compound & space group & case & theory & remark & result & measured \\
\hline
rutile SnO$_{2}$ & - & -2% biaxial strain in the (001) plane & rigid-ion Morse (force field) & - & lowest optical phonon at the zone centre (negative if imaginary) 148.8 cm⁻¹ & - \\
KLi3Bi2 & P63/mmc & - & DFT (r2SCAN) & - & density 4.81 g/cm³; energy above competing phases 77 meV/atom; cohesive energy 2.20 eV/atom; states at Fermi level 0.22 per eV per atom & - \\
hexagonal La2O3 & P-3m1 & - & WC & doubtful & electron effective mass 1.31 electron masses & - \\
NbMoIr2 & Pmm2 & (001) surface & DFT (r2SCAN) & - & surface energy 2.33 J/m² & - \\
silver tin phosphide (Ag$_{3}$SnP$_{7}$) & P2$_{1}$/m & - & DFT (PBEsol) & - & hole mass (harmonic mean over directions) 0.525 m_e & - \\
Sn2Ge3SiN8 & C2 & +3.6% biaxial strain in the (001) plane & PBE0@PBE & - & theoretical band gap 2.50 eV & - \\
gray tin (Sn) & - & -2% uniaxial strain along [111] & DFT (r2SCAN) & - & lowest optical phonon at the zone centre (negative if imaginary) 191.1 cm⁻¹ & - \\
Na2AuSb & Cmcm & - & DFT (PBE) & - & density 5.73 g/cm³; energy above competing phases -68 meV/atom; cohesive energy 2.44 eV/atom & - \\
Hf$_{2}$NbC$_{2}$N & P3m1 & - & PET-OMAD-S (machine-learned potential) & - & volume 11.6 Å³ per atom & - \\
cadmium zinc selenide (CdZnSe$_{2}$) & P3m1 & - & HSE03 & - & theoretical smallest direct gap 1.601 eV & CdZnSe2 (alloy, F-43m): band gap = 2.1 eV (experimental value quoted from Adachi's 2009 compilation) \\
intermetallic W$_{2}$Al$_{3}$ & I4/mmm & - & DFT (PBE) & - & density of states within about 0.2 eV of the Fermi level 0.505 states/eV per atom & - \\
CePtSn & F-43m & - & DFT (r2SCAN) & - & energy above competing phases 69 meV/atom & - \\
cubic perovskite CsHgF$_{3}$ & - & - & DFT (PBEsol) & - & lowest optical phonon at the zone centre (negative if imaginary) 56.06 cm⁻¹ & - \\
rubidium lithium chloride (RbLiCl$_{2}$) & P3$_{1}$21 & - & DFT (r2SCAN) & - & density 2.30 g/cm³; energy above competing phases 10 meV/atom; cohesive energy 3.38 eV/atom & - \\
Ag3GeS3Cl & Cmc21 & - & a switching path (energies and Berry phases in r2SCAN) & - & ideal switching field 53.7 MV/cm & - \\
calcium aluminum arsenide (Ca$_{3}$Al$_{2}$As$_{4}$) & C2/c & - & r2SCAN+rVV10 & - & density-of-states mass of the electrons 1.49 mₑ; electron mass in the lightest direction 0.55 mₑ; electron mass in the heaviest direction 1.49 mₑ; electrons' distance to the next band at their edge 0.12 eV; density-of-states mass of the holes 0.40 mₑ; hole mass in the lightest direction 0.17 mₑ & - \\